{"formula": "sodium cobalt bromide Na6CoBr8", "sg": "R-3m, rhombohedral", "xc": "HSE06 hybrid DFT", "calculated band gap [eV]": 4.00}
{"formula": "strontium rhodium titanium oxide Sr4RhTi3O12", "sg": "C2/m, monoclinic", "xc": "r2SCAN meta-GGA", "density [g/cm³]": 5.49}
{"formula": "K2PbTe3O12", "sg": "R-3m", "xc": "r2SCAN meta-GGA", "field gradient Vzz (Te) [×10²¹ V/m²]": -18.3, "field gradient's asymmetry (Te)": 0.28}
{"formula": "sodium neodymium osmium oxide NaNd2OsO6", "sg": "P2_1/c, monoclinic", "xc": "r2SCAN meta-GGA", "rms displacement at 298 K (Os, a) [Å]": 0.059, "rms displacement at 298 K (Os, b) [Å]": 0.057, "rms displacement at 298 K (Os, c) [Å]": 0.059, "rms displacement at 298 K (O, a) [Å]": 0.087, "rms displacement at 298 K (O, b) [Å]": 0.082, "rms displacement at 298 K (O, c) [Å]": 0.089}
{"formula": "intermetallic Pt3CuAg2", "sg": "P-3m1, trigonal", "xc": "r2SCAN meta-GGA", "nearest neighbours (Pt–Cu) [Å]": 2.62, "nearest neighbours (Ag–Ag) [Å]": 2.77, "nearest neighbours (Pt–Pt) [Å]": 2.77}
{"formula": "sodium manganese bromide Na2Mn2Br7", "sg": "C2/m, monoclinic", "xc": "r2SCAN+U+rVV10", "Curie Weiss temperature [K]": 698}
{"formula": "CuC6O6S2F4·6H2O", "sg": "P-1, triclinic", "xc": "r2SCAN+rVV10", "elastic constant (C45) [GPa]": -5.2, "elastic constant (C46) [GPa]": 2.8, "elastic constant (C56) [GPa]": -6.8}
{"formula": "KS2Sb", "sg": "C2/c, monoclinic", "xc": "r2SCAN, on the structure from HSE06+D3, of the electrons alone, at long wavelengths", "refractive index in r2SCAN": 2.367, "birefringence in r2SCAN": 0.657}
{"formula": "iron iridium gallium germanide Fe4Ir2GaGe", "sg": "P-4m2, tetragonal", "xc": "r2SCAN meta-GGA", "shear modulus [GPa]": 55.6, "Young's modulus [GPa]": 153, "Poisson ratio": 0.37, "density [g/cm³]": 12, "hydrostatic bulk modulus [GPa]": 201, "universal anisotropy index": 7.0}
{"formula": "intermetallic Sc11Ir4Ga9", "sg": "Cmmm, orthorhombic", "case": "193Ir nuclear gamma resonance (NGR) spectrum", "xc": "r2SCAN meta-GGA", "isomer shift against Ir metal (Ir) [mm/s]": 1.65}
{"formula": "SnSi3", "sg": "P-6m2", "case": "+1% uniaxial strain along [0001]", "xc": "GGA-PBEsol", "density of states within about 0.2 eV of the Fermi level [states/eV per atom]": 0.125, "energy relative to the unstrained cell [meV/atom]": 1.100, "uniaxial stress, positive in tension [GPa]": 1.495}
{"formula": "Yb4Mg3H14", "sg": "P-62m", "xc": "HSE06 hybrid DFT", "calculated band gap [eV]": 2.37}
{"formula": "orthorhombic BCr", "xc": "r2SCAN+D4", "lattice constant a [Å]": 2.895, "lattice constant b [Å]": 7.786, "lattice constant c [Å]": 2.903, "measured": "a = 2.969, b = 7.858, c = 2.932 Å (diffraction, on the paper's own axes)"}
{"formula": "m-O2Zr", "case": "Mg–Al complex (Mg_Zr–Al_Zr)", "xc": "HSE06 hybrid DFT", "binding energy (positive if they attract) (Fermi level at mid-gap) [eV]": -0.12, "binding energy (positive if they attract) (Fermi level at the conduction band's bottom) [eV]": -0.12}
{"formula": "ClLuO4Sb2", "sg": "P4/mmm, tetragonal", "xc": "r2SCAN+D3(BJ)", "lowest optical phonon at the zone centre (negative if imaginary) [cm⁻¹]": 75.09, "mean electronic relative permittivity": 5.560, "long-wavelength refractive index (mean over directions)": 2.358}
{"formula": "Mg4PdHg2", "sg": "R-3m", "xc": "r2SCAN meta-GGA", "bulk modulus [GPa]": 60}